According to HSE06, LaBrClI in Pm, #6 (remark: without LO-TO splitting) has a highest-frequency Γ mode without LO–TO splitting of 207 cm-1.
At the HSE06 level, substitutional fluorine on the sulfur site neighboring substitutional niobium on the molybdenum site in molybdenite (MoS2) in P63/mmc, #194 (remark: shallow levels aren't counted) shows a highest thermodynamically stable charge state of 0 e and a most negative thermodynamically stable charge state of -1 e.
According to r2SCAN+rVV10, KDy(C2O4)(SO4)·H2O in P21/c, #14 has an average volume per atom of 11.4 Å³/atom. In experiments on it, the volume is 11.85 Å³/atom (173 K, diffraction).
At the r2SCAN level, Ba3Th2PuN6 in C2/m, #12 shows an enthalpy of formation of -1.30 eV atom⁻¹.
According to r2SCAN+rVV10, PdAl2Cl8 in P21/c has an average Bader volume per Pd atom of 18.2 Å³, an average Bader volume per Al atom of 4.6 Å³ and an average Bader volume per Cl atom of 32.6 Å³.
According to r2SCAN, wurtzite InSb in P63mc (+1.5% uniaxial strain along [0001]) (remark: without LO-TO splitting) has a highest-frequency Γ mode without LO–TO splitting of 174 cm-1. Experiment gives unstrained InSb (F-43m) a highest zone-centre phonon of 184.8 cm⁻¹.
At the r2SCAN level, Ti3WMo2B4 in Amm2, #38 shows a C11 of 499 GPa, a C12 of 138 GPa, a C13 of 138 GPa, a C22 of 491 GPa, a C23 of 147 GPa and a C33 of 500 GPa.
According to HSE12+SOC, AlInWO6 in P312, #149 has a vL (polycrystal) of 7.670 km s⁻¹, a polycrystalline transverse sound velocity of 4.353 km s⁻¹ and a Debye characteristic temperature from elastic data of 661.0 K.